Calculated properties

1. CdI2 (Pmma): DFT-HSE06 theoretical energy gap 2.5 eV [measured: CdI2 (phase not stated): band gap = 3.5 eV]
2. La2(CN2)3 (No. 12): DFT-r2SCAN D_calc 4.00 g/cc, decomposition energy (negative if stable) -335 meV per atom, cohesive energy 6.33 eV per atom
3. MgTa2O6 (P42/mnm): r²SCAN, of the electrons alone, at long wavelengths index of refraction (n) 2.165, linear birefringence 0.098 [measured: refractive index = 2.18 (along c, direct focusing in a polarizing microscope)]
4. Ba2ScAsO6 (No. 225): DFT-r2SCAN D_calc 6.35 g/cc, cohesive energy 5.63 eV per atom
5. YNi2P2 (No. 139): DFT-r2SCAN K0 156 GPa
6. Na2Sr2PbO5 (No. 2): r²SCAN, at 300 K with vibrations vibrationally corrected r²SCAN volume at 300 K 15.46 Å^3/atom
7. PbHfF6 (No. 166): DFT-r2SCAN theoretical energy gap 6.0 eV
8. Li5CrCl8 (No. 65): r²SCAN+U D_calc 2.31 g/cc, decomposition energy (negative if stable) -4 meV per atom
9. CaPt2B2 (No. 12), wavelength: 633, thickness: 10: PBEsol, for the best-conducting or the mean polarisation lowest plasmon excitation energy (polarization-averaged or polarized along the best-conducting direction) 1.69 eV
10. tetragonal BiOI (P4/nmm): r²SCAN+D4 conduction-band effective mass 0.31 m_e
11. Tl2ZnI4 (No. 4): r²SCAN+rVV10 D_calc 6.02 g/cc, decomposition energy (negative if stable) 1 meV per atom, cohesive energy 2.45 eV per atom
12. Heusler YPd2Pb: DFT-PBEsol stiffness matrix element C44 37.45 GPa, Hill-averaged Poisson ratio 0.392, polycrystalline longitudinal sound velocity 3.667 km s⁻¹, aggregate shear-wave velocity VS 1.547 km s⁻¹, Debye characteristic temperature from elastic data 193.5 K [measured: Debye temperature = 173 K (calorimetric, low-temperature Cp/T analysis)]
13. RbNa2CuSe2 (No. 139): r²SCAN+rVV10 E_form -1.0 eV per atom
14. PdAuPb (Pnma): DFT-r2SCAN average volume per atom 20 Å^3/atom
15. magnesium-doped CuInSe2 with a dopant concentration of 10^18 cm⁻³, grown at 950 °C with anion and copper shares of 1 and 1 respectively: VASP (PBEsol with hybrid band edges) log₁₀ of the charge carried by compensating defects in e per cm³ 20.84, supersaturation expressed as a chemical potential difference -0.905 eV
16. AcSI (No. 166), start: r²SCAN: GW (G₀W₀@r²SCAN) theoretical energy gap 4.8 eV